Calculated properties

[MACE-MPA-0+D3(BJ) (machine-learned potential)] MoSSe (space group Cm, No. 8), 2D form, 2-layer-thick film: cleavage energy = 0.6 J/m²
[DFT-HSE06] LuNa₅O₁₆W₄ (space group I4₁/a, No. 88): calculated band gap = 6.1 eV
[r2SCAN+U] CoFe₄MgO₈ (space group C2/m, No. 12): density = 4.89 g/cm³, energy above competing phases = -2 meV/atom
[optB88-vdW] Cu₂La (space group P6/mmm, No. 191), at 2.5 GPa: lowest optical phonon at the zone centre (negative if imaginary) = 129.1 cm⁻¹
[PET-MAD, harmonic (on a structure that the potential relaxed and DFT didn't)] AgS (space group P-6m2, No. 187): lowest optical phonon at Γ (negative if imaginary) by a learned potential = -30 cm⁻¹, highest phonon at Γ without the LO shift by a learned potential = 469 cm⁻¹, lowest phonon among the waves that double the cell (negative if imaginary) by a learned potential = -53 cm⁻¹, most imaginary phonon (negative, or 0 if there is none) by a learned potential = -53 cm⁻¹, top of the phonon spectrum by a learned potential = 469 cm⁻¹
[DFT-r2SCAN] CuGd₂P₂ (space group P6₃/mmc, No. 194): formation energy = -1.4 eV per atom
[WC] Ru₂TaTi (space group P4/mmm, No. 123): density of states within about 0.2 eV of the Fermi level = 0.844 states/eV per atom, mean Fermi velocity = 3.397 10⁵ m/s
[DFT-r2SCAN] CoB (cobalt monoboride) (space group Pnma, No. 62), at 5 GPa: volume = 7 Å³ per atom; vs experiment: CoB (Pnma) at ambient pressure: volume 7.86 Å³/atom (diffraction)
[DFT-r2SCAN] EuGeIrSn (space group Cmc2₁, No. 36): magnetic moment = 0.0 μB per atom
[DFT-HSE06] Ba₃PdSe₅ (space group P2₁/m, No. 11): calculated least direct gap = 1.56 eV
[DFT-HSE06] Cl₄Cu₂I₂Zn (space group P2, No. 3): calculated band gap = 0.6 eV
[DFT-r2SCAN] SrPbO3 (space group R-3) (remark: the crystal is unstable): energy to give off O2 = 1.33 eV per molecule
[DFT-r2SCAN] AlNbO₄ (aluminium niobate) (space group I4₁md, No. 109): formation energy = -3.0 eV per atom
[r2SCAN+U] MnO₄Ta (space group P-1, No. 2): magnetic moment = 0.0 μB per atom
[DFT-r2SCAN] alpha-quartz-type boron arsenate: volume = 10 Å³ per atom; vs experiment: volume 10.25 Å³/atom (diffraction)
[r2SCAN+rVV10] Ba2BiO3I (space group P21): magnetic moment = 0.0 μB per atom
[DFT-PBEsol] Mo₃Ta (space group Cmmm, No. 65): electron-phonon coupling constant λ = 0.268, electrons' mean free path at 300 K = 17.95 nm
[DFT (LDA)] PbSb2O6-type calcium metaantimonate (space group P-31m, No. 162): calculated smallest direct gap = 2.585 eV
[r2SCAN+rVV10] LiSbTe₃Zr₃ (space group P2₁/m, No. 11): formation energy = -1.0 eV per atom
[r2SCAN+U] LiNi₃O₄ (space group Cmmm, No. 65): density = 5.82 g/cm³, energy above competing phases = 15 meV/atom, states at Fermi level = 0.06 per eV per atom
[r2SCAN+rVV10] Bi₂Yb (space group Cmcm, No. 63): magnetic moment = 0.0 μB per atom
[DFT-PBEsol] Al3Co (space group Pm-3m): longitudinal speed of sound in a polycrystal = 7.200 km/s, transverse speed of sound in a polycrystal = 3.925 km/s, elastic Debye temperature = 550.2 K
[DFT-r2SCAN] Cu₂Ge₂Np (space group I4/mmm, No. 139): density = 9.85 g/cm³, energy above competing phases = -106 meV/atom, cohesive energy = 4.43 eV/atom, states at Fermi level = 0.26 per eV per atom
[DFT-PBEsol] Ag₂CuIn₃Y₃ (space group P-62m, No. 189): density = 7.60 g/cm³, states at Fermi level = 0.41 per eV per atom